Simulation summary

When B2 ScPd is calculated with hybrid DFT (HSE06), the formation energy is -0.99 eV/atom. Experimentally, ScPd (Pm-3m) has a formation enthalpy of -179 kJ/mol, or -0.926 eV/atom.

We ran r2SCAN with spin–orbit coupling on electrons in In(TeO3)F (space group P21/c) and found that its Seebeck coefficient at 600 K (doping 1e+18 per cm³) is -683 μV/K, its Seebeck coefficient at 600 K (doping 1e+19 per cm³) is -485 μV/K, its Seebeck coefficient at 600 K (doping 1e+20 per cm³) is -289 μV/K and its Seebeck coefficient at 600 K (doping 1e+21 per cm³) is -108 μV/K.

We ran hybrid DFT (HSE06) on sodium lead iodide (Na<sub>2</sub>PbI<sub>4</sub>) (space group Cmmm, #65) and found that its calculated least direct gap is 3.74 eV.

When wurtzite zinc selenide (space group P6<sub>3</sub>mc, #186) is calculated with hybrid DFT (HSE06), the calculated least direct gap is 2.38 eV, the density is 5.17 g/cm³ and the energy above competing phases is -536 meV/atom. Measurements on it find a band gap of 2.8 eV (wurtzite) and a density of 5.26 g/cm³ (wurtzite, 300 K).